Q: What does HSE06 hybrid DFT give for CsKV₂Cl₈ (R3̄, rhombohedral)?
A: The computed band gap is 3.60 eV.

Task: estimate the HSE06 hybrid DFT result for Cs₂LiScAs₂ (Ibam, orthorhombic).
Answer: computed band gap 1.73 eV

Q: What does HSE06@PBE give for KHgSe (C2/m, monoclinic)?
A: The computed band gap is 1.26 eV.

Q: What does HSE06 hybrid DFT give for Li₄TmY₃Se₈ (R3̄m, rhombohedral) (remark: 4f levels left out)?
A: The computed band gap is 2.40 eV.

Q: What does PBEsol+SOC give for Mo5CrN6 (C2/m)?
A: The computed band gap is 0.00 eV.

Task: estimate the HSE06 hybrid DFT result for RbNaCrSe₂ (P2₁/m, monoclinic).
Answer: computed band gap 2.66 eV

Q: What does rVV10 give for CdCl2-type MgCl₂ (+1.8% shear strain between [1-100] and [11-20])?
A: The computed band gap is 5.15 eV.
When unstrained MgCl2 (R-3m) is measured, the band gap is 9.2 eV.

Q: What does HSE06 hybrid DFT give for SrCa2Au6 (Immm)?
A: The computed band gap is 0.00 eV.

Task: estimate the HISS result for a (101̄0)-oriented surface of Cd₂ZnSe₃ (P31m, trigonal) (18.8 Å film).
Answer: computed band gap 2.48 eV
Experiment gives bulk Cd2ZnSe3 (alloy, P63mc) a band gap of 1.99 eV (295 K, photoluminescence).

Task: estimate the HSE06 hybrid DFT result for MnSbTe₂I (C2/m, monoclinic).
Answer: computed band gap 1.61 eV

Task: estimate the HSE06 hybrid DFT result for Co4AlSi3 (Im-3m).
Answer: computed band gap 0.00 eV

Q: What does DFT-LDA give for full-Heusler ScCo₂Sn?
A: The computed band gap is 0.00 eV.

Q: What does HSE06+D3 give for MnNb₂O₆ (Pbcn, orthorhombic) (remark: D3 may have made this false)?
A: The computed band gap is 3.70 eV.

Q: What does DD-PBE0 give for CSe2 (Pbcn)?
A: The computed band gap is 4.20 eV.

Task: estimate the MS-B86bl result for MoCu₂Ag (P4/mmm, tetragonal) (on the lattice of MoPt2Ag).
Answer: computed band gap 0.00 eV

Q: What does r2SCAN meta-GGA give for Ti₁₁Hg₂Pb₂B₁₆ (P6̄m2, hexagonal)?
A: The computed band gap is 0.00 eV.

Task: estimate the HSEsol result for a (101̄1)-oriented surface of Fe₅Al₂ (R3̄m, rhombohedral) (10.2 Å film).
Answer: computed band gap 0.00 eV

Q: What does PBEsol+D3 give for Au₂AlGaS₄ (I222, orthorhombic) (remark: doubtful: it relaxed to a cell whose proportions differ from the given one's by over 8%)?
A: The computed band gap is 0.65 eV.

Q: What does HSE06 hybrid DFT give for γ-CuI (F-43m)?
A: The computed band gap is 2.72 eV.
When it is measured, the band gap is 3.1 eV (γ, direct).

Task: estimate the HSE06 hybrid DFT result for ordered BaTe₀.₅S₀.₅ (Pmmn, orthorhombic).
Answer: computed band gap 2.32 eV

Task: estimate the HSE06 hybrid DFT result for Ba₃AlN₃ (P2₁/c, monoclinic).
Answer: computed band gap 2.19 eV

Task: estimate the HSE06 hybrid DFT result for Gd₄AsSe₃ (I4/mmm, tetragonal).
Answer: computed band gap 0.00 eV

Task: estimate the HSE06 hybrid DFT result for AlSb (+2% biaxial strain in the (111) plane).
Answer: computed band gap 1.43 eV
Measurements on unstrained AlSb (F-43m) find a band gap of 1.6 eV.

Q: What does HSE06 hybrid DFT give for Co (Fm-3m) (-2% uniaxial strain along [001])?
A: The computed band gap is 0.00 eV.
In experiments on unstrained Co (A1, Fm-3m), the band gap is 0 eV (metallic, no gap).